At the PET-MAD-S 1.6 (machine-learned potential) level, BaCdAsF (space group P4/nmm, #129) shows an atomic volume of 23.5 Å³/atom.
Measurements on MgMoN2 (P63/mmc) find a volume of 9.68 Å³/atom (298 K, diffraction). At the r2SCAN+rVV10 level, MgMoN2 (space group P63/mmc) shows an atomic volume of 9.6 Å³/atom.
At the r2SCAN level, CaPt2BiSb (space group P21/m) shows an atomic volume of 23.8 Å³/atom.
According to r2SCAN, Ti6Ni5Pt (space group P-1, #2) has an atomic volume of 13.8 Å³/atom.
According to MS1, BaSr2SnO (space group P4/mmm) has an atomic volume of 29.6 Å³/atom.
At the r2SCAN level, TbHoSi2O7 (space group C2, #5) shows an atomic volume of 13.0 Å³/atom.
In the lab, unstrained Si (Fd-3m) shows a volume of 20.02 Å³/atom (diffraction). At the PET-MAD-S 1.6 (machine-learned potential) level, Si (space group C2/m) (+2.4% biaxial strain in the (010) plane) shows an atomic volume of 21.8 Å³/atom.
According to r2SCAN, Y3VPt12 (space group P4/mmm, #123) has an atomic volume of 16.6 Å³/atom.
At the HSE12s level, LaPdZn (space group Pnma, #62) (-1% uniaxial strain along [001]) shows an atomic volume of 22.0 Å³/atom.
According to r2SCAN+rVV10, W3RhP2 (space group I-4m2, #119) has an atomic volume of 14.6 Å³/atom.
At the rVV10 level, Ti2WMoS2Se6 (space group Pmm2, #25) (-2% biaxial strain in the (010) plane) shows an atomic volume of 20.7 Å³/atom.
According to PBEsol, Sr2Zn3O5 (space group Immm, #71) has an atomic volume of 12.8 Å³/atom.